1. CaZn(TeO3)2 [C2/c]: r2SCAN+rVV10 rms displacement of Ca along the a axis at 298 K 0.121 angstrom, rms displacement of Ca along the b axis at 298 K 0.136 angstrom, u_rms of Ca along c at 298 K 0.101 angstrom, rms displacement of Zn along the a axis at 298 K 0.135 angstrom, rms displacement of Zn along the b axis at 298 K 0.142 angstrom, u_rms of Zn along c at 298 K 0.103 angstrom
2. CoSc3La [Pm-3m, no. 221]: r²SCAN cell volume per atom 24.6 Å3/atom
3. Ir3Rh [Cmmm, no. 65]: r²SCAN imaginary part of the interband dielectric function at 0.5 eV 90, imaginary part of the interband dielectric function at 0.75 eV 67, imaginary part of the interband dielectric function at 1 eV 49, imaginary part of the interband dielectric function at 1.25 eV 40, imaginary part of the interband dielectric function at 1.5 eV 37, imaginary part of the interband dielectric function at 2 eV 36
4. YSiBO5 [P3121, no. 152]: r²SCAN ab-plane hole mass 11 m_e, hole effective mass along the c axis 0.49 m_e
5. Cs3Nb2AsSe11 [Cc]: r2SCAN+rVV10 cell volume per atom 31.2 Å3/atom; vs measured: volume = 31.08 Å³/atom (diffraction)
6. CePt4In [F-43m], +2% biaxial strain in the (001) plane, other dimensions held: r²SCAN (remark: doubtful: the average over energy may be far from the value at the Fermi level itself, and can even change the other way) DOS near EF (about ±0.2 eV) 0.866 states/eV per atom
7. Fe2DyGe2 [I4/mmm, no. 139], (101) surface, terminated by a half-occupied layer of Dy over Fe: r²SCAN mean of the two principal surface stresses (tension positive) -0.1 N/m
8. ZnAgNaF4 [Imma, no. 74], Vac_F, site 8i at 0.23 0.25 0.04: HSE transition level (+1/−1) above Ev 3.19 eV, transition level (+1/−1) below Ec 0.59 eV
9. Zr2MnSi2 [P4/mbm]: r²SCAN resistivity × MFP, worst axis 29.8 ×10⁻¹⁶ Ω m², transport spin polarisation -7 %
10. monoclinic Ga2O3(100) covered by tetragonal MoSi2(101): r2SCAN+rVV10 shortest nearest-neighbor distance across the interface 1.75 angstrom, interface dipole potential 0.991 eV
11. CrCu2BaS4 [I222, no. 23]: r²SCAN electron effective mass m* 13.00 m_e
12. MnTbSi [P4/nmm, no. 129]: r²SCAN (remark: 4f levels left out) calculated Eg 0.00 eV
13. ZrTi2C [C2/m, no. 12]: optB88-vdW DOS near EF (about ±0.2 eV) 0.920 states/eV per atom
14. Y4Se5S [C2/m]: r2SCAN+rVV10 shifted to the HSE06 gap static refractive index n(0) 2.53, high-frequency dielectric constant ε∞ 6.39, n(589 nm) 2.75, zero-frequency electronic birefringence Δn(0) 0.119, birefringence Δn at 589 nm 0.143, absorption threshold for vertical transitions at α = 1 μm⁻¹ 2.87 eV
15. Rb2NaCdCl5 [Cmc21]: r2SCAN+rVV10 shifted to the HSE06 gap static refractive index n(0) 1.66, high-frequency dielectric constant ε∞ 2.74, n(589 nm) 1.68, zero-frequency electronic birefringence Δn(0) 0.026, birefringence Δn at 589 nm 0.028, Abbe coefficient 42
16. Pb2ZnBeN4 [I-4, no. 82]: GGA-PBEsol (remark: without LO-TO splitting) highest optical phonon frequency at Γ 625 cm⁻¹